{"compound": "monoclinic Ag₂Au₆In", "space_group": "C2/m", "method": "DFT (r2SCAN)", "energy above hull (E_hull) [meV per atom]": 19, "E_coh [eV per atom]": 3.28, "DOS at the Fermi level [per eV per atom]": 0.27, "bare Sommerfeld coefficient [mJ/(mol K²)]": 5.67, "theoretical density [g/cc]": 15.63, "formation energy per atom including spin-orbit coupling [eV per atom]": -0.089}
{"compound": "Ho3Co2Zn4", "space_group": "C2/m", "method": "DFT (r2SCAN)", "energy above hull (E_hull) [meV per atom]": 104, "DOS at the Fermi level [per eV per atom]": 0.52, "bare Sommerfeld coefficient [mJ/(mol K²)]": 11.07, "theoretical density [g/cc]": 8.66, "μ_net without 4f moments [μB per formula unit]": 0.00}
{"compound": "orthorhombic Au₄In₉Y₁₁", "space_group": "Cmmm", "method": "DFT (r2SCAN)", "energy above hull (E_hull) [meV per atom]": 0.0, "E_coh [eV per atom]": 4.12, "DOS at the Fermi level [per eV per atom]": 0.51, "bare Sommerfeld coefficient [mJ/(mol K²)]": 28.8, "theoretical density [g/cc]": 7.69, "formation energy per atom including spin-orbit coupling [eV per atom]": -0.775}
{"compound": "MgAl2", "space_group": "I41/amd", "method": "DFT (r2SCAN)", "energy above hull (E_hull) [meV per atom]": 35, "E_coh [eV per atom]": 2.94, "DOS at the Fermi level [per eV per atom]": 0.39, "bare Sommerfeld coefficient [mJ/(mol K²)]": 2.76, "theoretical density [g/cc]": 2.43}
{"compound": "orthorhombic Au₂Ba₃Cu", "space_group": "Pnma", "method": "DFT (r2SCAN)", "energy above hull (E_hull) [meV per atom]": 21, "E_coh [eV per atom]": 3.34, "DOS at the Fermi level [per eV per atom]": 0.70, "bare Sommerfeld coefficient [mJ/(mol K²)]": 9.84, "theoretical density [g/cc]": 7.19, "formation energy per atom including spin-orbit coupling [eV per atom]": -0.529}
{"compound": "monoclinic As₄Cu₂Sr₃", "space_group": "C2/m", "method": "DFT (r2SCAN)", "energy above hull (E_hull) [meV per atom]": 45, "E_coh [eV per atom]": 3.63, "DOS at the Fermi level [per eV per atom]": 0.04, "bare Sommerfeld coefficient [mJ/(mol K²)]": 0.81, "theoretical density [g/cc]": 5.33}
{"compound": "orthorhombic NSc₄Se₃", "space_group": "Cmmm", "method": "DFT (r2SCAN)", "energy above hull (E_hull) [meV per atom]": 119, "E_coh [eV per atom]": 5.36, "DOS at the Fermi level [per eV per atom]": 0.43, "bare Sommerfeld coefficient [mJ/(mol K²)]": 8.08, "theoretical density [g/cc]": 4.95}
{"compound": "monoclinic Au₂Cu₂Pd₃", "space_group": "C2/m", "method": "DFT (r2SCAN)", "energy above hull (E_hull) [meV per atom]": 20, "E_coh [eV per atom]": 3.96, "DOS at the Fermi level [per eV per atom]": 0.34, "bare Sommerfeld coefficient [mJ/(mol K²)]": 5.60, "theoretical density [g/cc]": 13.54, "formation energy per atom including spin-orbit coupling [eV per atom]": -0.118}
{"compound": "Sr3PdIn", "space_group": "C2/m", "method": "DFT (r2SCAN)", "energy above hull (E_hull) [meV per atom]": 79, "E_coh [eV per atom]": 2.83, "DOS at the Fermi level [per eV per atom]": 0.43, "bare Sommerfeld coefficient [mJ/(mol K²)]": 5.00, "theoretical density [g/cc]": 4.47}
{"compound": "tetragonal CrCuPt₂", "space_group": "P4/mmm", "method": "DFT (r2SCAN)", "energy above hull (E_hull) [meV per atom]": 20, "E_coh [eV per atom]": 5.00, "DOS at the Fermi level [per eV per atom]": 0.45, "bare Sommerfeld coefficient [mJ/(mol K²)]": 4.20, "theoretical density [g/cc]": 15.02, "formation energy per atom including spin-orbit coupling [eV per atom]": -0.300}
{"compound": "orthorhombic Au₄InTi", "space_group": "Pmmm", "method": "DFT (r2SCAN)", "energy above hull (E_hull) [meV per atom]": 60, "E_coh [eV per atom]": 3.74, "DOS at the Fermi level [per eV per atom]": 0.45, "bare Sommerfeld coefficient [mJ/(mol K²)]": 6.36, "theoretical density [g/cc]": 14.69, "formation energy per atom including spin-orbit coupling [eV per atom]": -0.298}
{"compound": "cubic Mn₅W", "space_group": "F-43m", "method": "DFT (r2SCAN)", "energy above hull (E_hull) [meV per atom]": 147, "E_coh [eV per atom]": 3.87, "DOS at the Fermi level [per eV per atom]": 0.69, "bare Sommerfeld coefficient [mJ/(mol K²)]": 9.72, "theoretical density [g/cc]": 9.92, "formation energy per atom including spin-orbit coupling [eV per atom]": 0.152}
{"compound": "orthorhombic Pd₂SbSn", "space_group": "Pbcm", "method": "DFT (r2SCAN)", "energy above hull (E_hull) [meV per atom]": 0.0, "E_coh [eV per atom]": 3.97, "DOS at the Fermi level [per eV per atom]": 0.40, "bare Sommerfeld coefficient [mJ/(mol K²)]": 3.72, "theoretical density [g/cc]": 9.26, "formation energy per atom including spin-orbit coupling [eV per atom]": -0.462}
{"compound": "orthorhombic Nb₃Ru", "space_group": "Cmcm", "method": "DFT (r2SCAN)", "energy above hull (E_hull) [meV per atom]": 14, "E_coh [eV per atom]": 6.63, "DOS at the Fermi level [per eV per atom]": 0.59, "bare Sommerfeld coefficient [mJ/(mol K²)]": 5.60, "theoretical density [g/cc]": 9.42}
{"compound": "tetragonal FeGaTa₄", "space_group": "P4/mcc", "method": "DFT (r2SCAN)", "energy above hull (E_hull) [meV per atom]": 25, "E_coh [eV per atom]": 6.72, "DOS at the Fermi level [per eV per atom]": 0.63, "bare Sommerfeld coefficient [mJ/(mol K²)]": 8.82, "theoretical density [g/cc]": 14.35, "formation energy per atom including spin-orbit coupling [eV per atom]": -0.172}
{"compound": "orthorhombic Cu₂YZn₁₀", "space_group": "Fmmm", "method": "DFT (r2SCAN)", "energy above hull (E_hull) [meV per atom]": 29, "E_coh [eV per atom]": 2.27, "DOS at the Fermi level [per eV per atom]": 0.31, "bare Sommerfeld coefficient [mJ/(mol K²)]": 9.4, "theoretical density [g/cc]": 7.58}
{"compound": "orthorhombic PtU", "space_group": "Cmcm", "method": "DFT (r2SCAN)", "energy above hull (E_hull) [meV per atom]": 0.0, "E_coh [eV per atom]": 6.42, "DOS at the Fermi level [per eV per atom]": 1.17, "bare Sommerfeld coefficient [mJ/(mol K²)]": 5.52, "theoretical density [g/cc]": 15.7, "formation energy per atom including spin-orbit coupling [eV per atom]": -0.844, "expt.": "PtU (phase not stated): Sommerfeld coefficient = 110 mJ/(mol K²) (polycrystal, fit below 10 K with spin-wave term, specific heat)"}
{"compound": "orthorhombic AuGa₂SnSr", "space_group": "Imm2", "method": "DFT (r2SCAN)", "energy above hull (E_hull) [meV per atom]": 14, "E_coh [eV per atom]": 3.38, "DOS at the Fermi level [per eV per atom]": 0.30, "bare Sommerfeld coefficient [mJ/(mol K²)]": 3.50, "theoretical density [g/cc]": 7.78, "formation energy per atom including spin-orbit coupling [eV per atom]": -0.555}
{"compound": "trigonal C₂Ga₂Mn₃Ti", "space_group": "P3m1", "method": "DFT (r2SCAN)", "energy above hull (E_hull) [meV per atom]": 78, "E_coh [eV per atom]": 4.72, "DOS at the Fermi level [per eV per atom]": 0.34, "bare Sommerfeld coefficient [mJ/(mol K²)]": 6.48, "theoretical density [g/cc]": 6.61}
{"compound": "tetragonal AsCaNi₄P₂", "space_group": "P4/mmm", "method": "DFT (r2SCAN)", "energy above hull (E_hull) [meV per atom]": 73, "E_coh [eV per atom]": 4.46, "DOS at the Fermi level [per eV per atom]": 0.57, "bare Sommerfeld coefficient [mJ/(mol K²)]": 10.80, "theoretical density [g/cc]": 6.20}
{"compound": "tetragonal CrMo₂Si", "space_group": "P4₂/mmc", "method": "DFT (r2SCAN)", "energy above hull (E_hull) [meV per atom]": 63, "E_coh [eV per atom]": 5.08, "DOS at the Fermi level [per eV per atom]": 0.48, "bare Sommerfeld coefficient [mJ/(mol K²)]": 4.52, "theoretical density [g/cc]": 8.10}
{"compound": "hexagonal AsCrHf", "space_group": "P-62m", "method": "DFT (r2SCAN)", "energy above hull (E_hull) [meV per atom]": 130, "E_coh [eV per atom]": 4.88, "DOS at the Fermi level [per eV per atom]": 0.63, "bare Sommerfeld coefficient [mJ/(mol K²)]": 4.41, "theoretical density [g/cc]": 10.36, "formation energy per atom including spin-orbit coupling [eV per atom]": -0.637}
{"compound": "orthorhombic IrMn₃Ti₄", "space_group": "Pmmm", "method": "DFT (r2SCAN)", "energy above hull (E_hull) [meV per atom]": 14, "E_coh [eV per atom]": 4.84, "DOS at the Fermi level [per eV per atom]": 0.58, "bare Sommerfeld coefficient [mJ/(mol K²)]": 10.96, "theoretical density [g/cc]": 8.29, "formation energy per atom including spin-orbit coupling [eV per atom]": -0.393}
{"compound": "tetragonal B₂Nb₂Ru", "space_group": "P4/mnc", "method": "DFT (r2SCAN)", "energy above hull (E_hull) [meV per atom]": 33, "E_coh [eV per atom]": 7.00, "DOS at the Fermi level [per eV per atom]": 0.54, "bare Sommerfeld coefficient [mJ/(mol K²)]": 6.40, "theoretical density [g/cc]": 8.64}
{"compound": "Y6MgZn5", "space_group": "Immm", "method": "DFT (r2SCAN)", "energy above hull (E_hull) [meV per atom]": 9, "E_coh [eV per atom]": 3.15, "DOS at the Fermi level [per eV per atom]": 0.87, "bare Sommerfeld coefficient [mJ/(mol K²)]": 24.5, "theoretical density [g/cc]": 5.25}
{"compound": "orthorhombic AlLa₄Pd₃", "space_group": "Pmm2", "method": "DFT (r2SCAN)", "energy above hull (E_hull) [meV per atom]": 46, "E_coh [eV per atom]": 4.66, "DOS at the Fermi level [per eV per atom]": 0.77, "bare Sommerfeld coefficient [mJ/(mol K²)]": 14.48, "theoretical density [g/cc]": 7.04}
{"compound": "tetragonal MnPt₉Ta₂", "space_group": "P4/mmm", "method": "DFT (r2SCAN)", "energy above hull (E_hull) [meV per atom]": 26, "E_coh [eV per atom]": 6.55, "DOS at the Fermi level [per eV per atom]": 0.09, "bare Sommerfeld coefficient [mJ/(mol K²)]": 2.4, "theoretical density [g/cc]": 19.41, "formation energy per atom including spin-orbit coupling [eV per atom]": -0.674}
{"compound": "tetragonal Bi₃InRh₄Sr₂", "space_group": "P-4m2", "method": "DFT (r2SCAN)", "energy above hull (E_hull) [meV per atom]": 48, "E_coh [eV per atom]": 3.96, "DOS at the Fermi level [per eV per atom]": 0.65, "bare Sommerfeld coefficient [mJ/(mol K²)]": 15.3, "theoretical density [g/cc]": 9.39, "formation energy per atom including spin-orbit coupling [eV per atom]": -0.461}
{"compound": "NiRu3Ir12", "space_group": "P4/mmm", "method": "DFT (r2SCAN)", "energy above hull (E_hull) [meV per atom]": 17, "E_coh [eV per atom]": 6.84, "DOS at the Fermi level [per eV per atom]": 0.85, "bare Sommerfeld coefficient [mJ/(mol K²)]": 32.0, "theoretical density [g/cc]": 19.94, "formation energy per atom including spin-orbit coupling [eV per atom]": -0.031}
{"compound": "hexagonal Ba₄In₁₃Pt₉", "space_group": "P-6m2", "method": "DFT (r2SCAN)", "energy above hull (E_hull) [meV per atom]": 0.0, "E_coh [eV per atom]": 4.24, "DOS at the Fermi level [per eV per atom]": 0.43, "bare Sommerfeld coefficient [mJ/(mol K²)]": 26.5, "theoretical density [g/cc]": 10.33, "formation energy per atom including spin-orbit coupling [eV per atom]": -0.742}
{"compound": "UB4", "space_group": "P4/mbm", "method": "DFT (r2SCAN)", "energy above hull (E_hull) [meV per atom]": 0.0, "E_coh [eV per atom]": 6.61, "DOS at the Fermi level [per eV per atom]": 0.11, "bare Sommerfeld coefficient [mJ/(mol K²)]": 1.35, "theoretical density [g/cc]": 9.25, "formation energy per atom including spin-orbit coupling [eV per atom]": -0.569, "expt.": "cohesive energy = 6.36 eV per atom (tetragonal, atomization energy from thermochemical data at 298 K), Sommerfeld coefficient = 24.9 mJ/(mol K²), density = 9.38 g/cm³ (ThB4 type, theoretical (X-ray) density), formation enthalpy = -245.6 kJ/mol, or -0.50909 eV/atom (298 K)"}
{"compound": "rhombohedral MnSe₆Ti₃", "space_group": "R-3", "method": "DFT (r2SCAN)", "energy above hull (E_hull) [meV per atom]": 1, "E_coh [eV per atom]": 4.51, "DOS at the Fermi level [per eV per atom]": 0.44, "bare Sommerfeld coefficient [mJ/(mol K²)]": 10.4, "theoretical density [g/cc]": 5.28}